Simulation summary

- Au₂InSn (space group P6̄m2), SL with (m, n) = (3, 3): r2SCAN meta-GGA (remark: doubtful: the k-mesh, or the interpolation on it, may be too coarse) c 17.04 Å
- In₂SiGeS₆ (space group Cm): rVV10 (remark: doubtful) c 10.39 Å
- HfFe₆Ge₆ (space group P6/mmm), (101̄0) in-plane biaxial strain of -2.4%: DFT (PBEsol) c 7.761 Å, density 9.529 g/cm³, average nearest-neighbour interatomic distance 2.432 Å, shortest Ge nearest-neighbour distance 2.399 Å, longest Ge bond length in the first coordination shell 2.651 Å, strain perpendicular to the (101̄0) plane 2.302 % [experiment: unstrained HfFe6Ge6 (P6/mmm): a = 5.059, c = 8.046 Å (powder X-ray diffraction)]
- niobium monoarsenide (space group I4₁md), (100) in-plane biaxial strain of +2.4%: r2SCAN meta-GGA c 12.07 Å, density 7.710 g/cm³, average nearest-neighbour interatomic distance 2.645 Å, shortest As nearest-neighbour distance 2.642 Å, longest As bond length in the first coordination shell 2.665 Å, strain perpendicular to the (100) plane -2.043 % [experiment: unstrained NbAs (I41md): a = 3.45, c = 11.671 Å (single crystal, 295 K, single-crystal X-ray diffraction); unstrained NbAs (tetragonal, I41md): density = 7.93 g/cm³]
- Ba₂SeH₂ (space group I4/mmm), (100) in-plane biaxial strain of +1%: HSE06 hybrid DFT c 13.98 Å, density 4.792 g/cm³, average nearest-neighbour interatomic distance 2.817 Å, shortest Ba nearest-neighbour distance 2.643 Å, longest Ba bond length in the first coordination shell 2.654 Å, strain perpendicular to the (100) plane -0.365 %
- Sr2TiNbO6 (space group I4/m), +3% uniaxial strain along [110]: r2SCAN meta-GGA c 7.909 Å, density 5.372 g/cm³, average nearest-neighbour interatomic distance 2.131 Å, shortest Nb nearest-neighbour distance 1.992 Å, longest Nb bond length in the first coordination shell 2.046 Å, average transverse strain -0.601 %
- LaFBr₂ (space group P6₃/mmc), uniaxial strain ∥ [112̄0]: +1.5%: HSE06+D3 (remark: doubtful: the cell may not be fully relaxed) c 14.32 Å, density 4.770 g/cm³, average transverse strain -0.343 %
- CsLiHgF₆ (space group P3m1): r2SCAN meta-GGA (remark: doubtful: two programs disagree under PBEsol) c 5.753 Å
- Ca₃S₂Se (space group P3̄m1), (101̄0) in-plane biaxial strain of -1.2%: r2SCAN meta-GGA c 9.903 Å, density 3.064 g/cm³, average nearest-neighbour interatomic distance 2.858 Å, shortest Se nearest-neighbour distance 2.917 Å, longest Se bond length in the first coordination shell 2.932 Å, strain perpendicular to the (101̄0) plane 0.748 %
- MgHf2Ni4Al (space group P-3m1), -0.5% biaxial strain in the (10-10) plane: r2SCAN meta-GGA c 7.911 Å, density 9.235 g/cm³, average nearest-neighbour interatomic distance 2.509 Å, shortest Ni nearest-neighbour distance 2.463 Å, longest Ni bond length in the first coordination shell 2.800 Å, strain perpendicular to the (101̄0) plane 0.494 %
- FrFeF₆ (space group R3̄m): HSE06 hybrid DFT (remark: doubtful: two programs disagree under PBEsol) c 8.189 Å
- SnSTe (space group P3m1): r2SCAN+D3(BJ) (remark: doubtful) c 18.98 Å